## MgVO4H2 (space group P21/c)
r2SCAN+D3 results
maximum local magnetic moment: 0.81 μB
magnetization: 0.19 T
FM stabilisation energy against the most favourable competing order: 1 meV per magnetic atom

## hexagonal Be3 Mg1 Ta2 (space group P63/mmc, hexagonal)
r2SCAN results
maximum local magnetic moment: 0.22 μB
magnetization: 0.10 T
magnitude of the spin polarisation P at the Fermi energy: 8 %
FM stabilisation energy against the most favourable competing order: 7.7 meV per magnetic atom

## tetragonal O4 Tc1 V1 (space group I41md, tetragonal)
r2SCAN results
maximum local magnetic moment: 1.50 μB
magnetization: 0.00 T
FM stabilisation energy against the most favourable competing order: -10 meV per magnetic atom

## KFeS2 (space group I-42d)
r2SCAN results
maximum local magnetic moment: 3.39 μB
magnetization: 0.00 T
FM stabilisation energy against the most favourable competing order: -519 meV per magnetic atom
experimental value: KFeS2 (C2/c): ordered moment = 2.43 μB (for Fe, moment 13 deg from chain axis)

## trigonal Co5 Cu1 Sn3 Zr3 (space group P3m1, trigonal)
r2SCAN results
maximum local magnetic moment: 1.40 μB
magnetization: 0.00 T
magnitude of the spin polarisation P at the Fermi energy: 0.0 %
FM stabilisation energy against the most favourable competing order: -21 meV per magnetic atom

## Co6Fe3Ge3O16 (space group C2)
r2SCAN results
maximum local magnetic moment: 3.63 μB
magnetization: 0.89 T
FM stabilisation energy against the most favourable competing order: -83 meV per magnetic atom

## CeB2C2 (space group P4/mbm)
r2SCAN results
maximum local magnetic moment: 0.80 μB
magnetization: 0.00 T
magnitude of the spin polarisation P at the Fermi energy: 0.0 %
FM stabilisation energy against the most favourable competing order: -8 meV per magnetic atom
experimental value: ordered moment = 1.5 μB (for Ce, 4.7 K, neutron powder diffraction)

## trigonal Ag15 Co2 O3 (space group P-3m1, trigonal)
r2SCAN results
maximum local magnetic moment: 0.40 μB
magnetization: 0.03 T
magnitude of the spin polarisation P at the Fermi energy: 30 %

## Mn5Se4Br2 (space group C2)
r2SCAN+rVV10 results
maximum local magnetic moment: 4.32 μB
magnetization: 0.00 T
FM stabilisation energy against the most favourable competing order: -181 meV per magnetic atom

## cubic Co3 Fe5 (space group Im-3m, cubic)
PBE results
maximum local magnetic moment: 2.74 μB
magnetization: 2.33 T
magnitude of the spin polarisation P at the Fermi energy: 11 %
FM stabilisation energy against the most favourable competing order: 172 meV per magnetic atom

## tetragonal Ag1 Cs2 Mn1 S4 (space group I-4, tetragonal)
PBE results
maximum local magnetic moment: 1.72 μB
magnetization: 0.10 T
FM stabilisation energy against the most favourable competing order: 12 meV per magnetic atom

## hexagonal Mn4 Ni1 Sn4 (space group P63/mmc, hexagonal)
r2SCAN results
maximum local magnetic moment: 3.84 μB
magnetization: 0.00 T
magnitude of the spin polarisation P at the Fermi energy: 0.0 %
FM stabilisation energy against the most favourable competing order: -14 meV per magnetic atom